[PBEsol] Fe-Ir compound Fe₂Ir (C2/m, No. 12) (remark: doubtful: it relaxed to a cell whose proportions differ from the given one's by over 8%): volume = 12 Å³/atom
[r2SCAN] WSbO4 (Pnc2) (remark: doubtful: two programs disagree under PBEsol): volume = 15 Å³/atom
[PET-OMAD-S (machine-learned potential)] ordered Mg₀.₅Hg₀.₅Te (Pmn2₁, No. 31), uniaxial strain ∥ [010]: +1.5%: volume = 34 Å³/atom
[PBEsol] VNb₅N₆ (vanadium niobium nitride) (P6̄2m, No. 189): volume = 10 Å³/atom
[PBEsol] Mg₃BN₃ (P4/mmm, No. 123): volume = 11 Å³/atom; vs measured: Mg3BN3 (P63/mmc): volume 12.46 Å³/atom (diffraction)
[rev-vdW-DF2] Na-Ca-Bi compound NaCa₂Bi₃ (P6̄2m, No. 189): volume = 35 Å³/atom
[HSE06] Sn2SeSO10 (C2): volume = 14 Å³/atom
[HSEsol] In₄NSb₂As (Pm, No. 6): volume = 26 Å³/atom
[SevenNet-l3i5 (machine-learned potential)] AgInSe₂ (silver indium selenide) (R3̄m, No. 166): volume = 23 Å³/atom; vs measured: AgInSe2 (I-42d): volume 27.00 Å³/atom (diffraction)
[r2SCAN] Ba₃WO₆ (barium tungsten oxide) (Fm3̄m, No. 225): volume = 17 Å³/atom
[r2SCAN+rVV10] CdMnTe₂ (cadmium manganese telluride) (Pmm2, No. 25) (remark: not the ground state): volume = 33 Å³/atom
[HSE06] ordered Ga₀.₂Al₀.₈N (I4̄, No. 82): volume = 11 Å³/atom
[r2SCAN] Mo₂ZrSiC₄ (P3m1, No. 156): volume = 13 Å³/atom
[r2SCAN+rVV10] C₃₂H₂₆N₂O₄ (P1̄, No. 2): volume = 9 Å³/atom; vs measured: volume 8.84 Å³/atom (150 K, diffraction)
[r2SCAN+rVV10] CsMnP (cesium manganese phosphide) (P4/nmm, No. 129): volume = 26 Å³/atom; vs measured: volume 26.67 Å³/atom (diffraction)
[SevenNet-0 (machine-learned potential)] Ta-Nb-Mn-In compound Ta₅Nb₃Mn₄In₄ (I4mm, No. 107), at a pressure of 5 GPa: volume = 17 Å³/atom
[PBEsol] GaIn₃Te₂S₂ (F222, No. 22), at a pressure of 1.5 GPa (remark: doubtful: the k-mesh, or the interpolation on it, may be too coarse): volume = 25 Å³/atom
[r2SCAN] TiIrZn (P-3m1): volume = 15 Å³/atom
[r2SCAN+rVV10] CsLa2Cl8 (Cmmm): volume = 30 Å³/atom
[PET-OMat-S (machine-learned potential)] Ti₃VAl₂C₂ (titanium vanadium aluminum carbide) (P3m1, No. 156): volume = 13 Å³/atom
[r2SCAN] Mg-Cu-In compound Mg₄CuIn₃ (P4/mmm, No. 123): volume = 21 Å³/atom
[SevenNet-l3i5 (machine-learned potential)] Li₅HBr₃F (Cm, No. 8): volume = 20 Å³/atom
[r2SCAN+rVV10] LiBaScBr₆ (lithium barium scandium bromide) (P3̄1c, No. 163): volume = 32 Å³/atom
[optPBE-vdW] Ga5P2AsBi2 (C2): volume = 26 Å³/atom